Computed values

C$_4$H$_3$ClN$_2$ in P2$_1$/c was studied in PBEsol+D3(BJ), where its calculated band gap equals 2.75 eV.

the AlCsTe$_2$ (100) surface in I4/mcm (9.0 Å film) was studied in LAK, where its calculated band gap equals 2.86 eV.

Cu$_3$YGd$_{12}$O$_{24}$ in P-1 was studied in DFT-HSE06, where its calculated band gap equals 2.40 eV.

Within DFT-HSE06, GaZn$_2$PN$_4$ in I-4 is found to have a calculated band gap of 3.86 eV.

AuCu3-type ScIn3 in Pm-3m was studied in DFT-r2SCAN, where its calculated band gap equals 0.00 eV.

Within DFT-HSE06, PtPd$_2$Te$_3$Se$_3$ in R3 is found to have a calculated band gap of 0.00 eV.

chalcopyrite lithium gallium telluride in I-42d was studied in DFT-HSE06, where its calculated band gap equals 2.50 eV. As measured, it has a band gap of 2.41 eV.

Within r2SCAN+rVV10, ThCeNa$_2$Se$_4$ in P2/m is found to have a calculated band gap of 0.00 eV.

Within DFT-r2SCAN, Ti6Si2B in P-62m is found to have a calculated band gap of 0.00 eV.

Within r2SCAN+rVV10, ReCO$_4$N$_3$H$_6$ in P-1 is found to have a calculated band gap of 3.99 eV.

Within DFT (LDA), Ba2Ag2SeTeH2 in P4mm (on the lattice of Ba2Ag2SeTeF2) is found to have a calculated band gap of 1.17 eV.

Sn$_3$Y$_5$ in P6$_3$/mcm was studied in LAK, where its calculated band gap equals 0.00 eV.

vacancy-ordered double perovskite cesium hexabromostannate in Fm-3m was studied in DFT-HSE06, where its calculated band gap equals 2.50 eV.

CsPbTlCl6 in P312 was studied in HSE12, where its calculated band gap equals 3.41 eV.

zinc aluminate spinel in Fd-3m was studied in DFT-HSE06, where its calculated band gap equals 5.99 eV.

Within DFT-HSE06, TiFeBa$_2$O$_6$ in Fm-3m is found to have a calculated band gap of 1.61 eV.

Zn$_5$PtCa$_2$ in Cmcm was studied in DFT-r2SCAN, where its calculated band gap equals 0.00 eV.

Within WC, Sc$_2$SiS in R-3m is found to have a calculated band gap of 0.00 eV.

Within DFT-HSE06, K$_2$P$_2$S$_6$ in Immm is found to have a calculated band gap of 2.63 eV.

Within HISS, Re$_3$Si in Fm-3m is found to have a calculated band gap of 0.00 eV.

Within WC, ruthenium monosilicide in Cmcm is found to have a calculated band gap of 0.00 eV. In experiments on RuSi (P213), the band gap is 0.31 eV (activated resistivity).

Ti$_4$ON$_3$ in Pm-3m was studied in DFT-r2SCAN, where its calculated band gap equals 0.00 eV.

K1 Po2 Rb3 in P-4m2 was studied in DFT-HSE06, where its calculated band gap equals 2.17 eV.

Within an optimally tuned hybrid with spin-orbit coupling, BeZn2P2 in I41/amd is found to have a calculated band gap of 1.51 eV.